compound & space group & functional & bulk modulus K [GPa] & measured \\
\hline
NaMg$_4$Ta$_9$Zn$_2$B$_{24}$ & P6/mmm & DFT (r2SCAN) & 86 & - \\
Ta2CoAl3 & R-3m & DFT (PBEsol) & 184 & - \\
Cu$_2$MnGe & I4/mmm & DFT (r2SCAN) & 116 & - \\
C$_{10}$H$_6$CaN$_4$O$_4$ & I4$_1$/amd & r2SCAN+rVV10 & 31 & - \\
NbCoNiPt & Pmmm & DFT (r2SCAN) & 224 & - \\
Ca$_2$ZrN$_2$ & P$\bar{3}$m1 & DFT (r2SCAN) & 87 & - \\
Y$_3$Co$_4$Al$_4$ & I$\bar{4}$3m & DFT (r2SCAN) & 82 & - \\
Sr2Ag2BiSb & P-6m2 & r2SCAN+rVV10 & 46 & - \\
Cr$_3$C$_2$ & Pnma & DFT (r2SCAN) & 233 & bulk modulus 319 GPa (polycrystal, ultrasonic interferometry) \\
NiSe2 & P-3m1 & DFT-LDA & 86 & - \\
ZrSi2-type HfSi$_2$ & - & DFT (r2SCAN) & 136 & - \\
RbLiHgSe$_2$ & I$\bar{4}$m2 & DFT (PBEsol) & 25 & - \\
Y$_6$Ag$_5$Au & Cmmm & DFT (r2SCAN) & 76 & - \\
ZrWMn & Imma & DFT (r2SCAN) & 170 & - \\
Ti$_3$Zn & Pm$\bar{3}$n & DFT (r2SCAN) & 115 & - \\
Pt$_2$NiZn & Cmmm & DFT (PBEsol) & 232 & - \\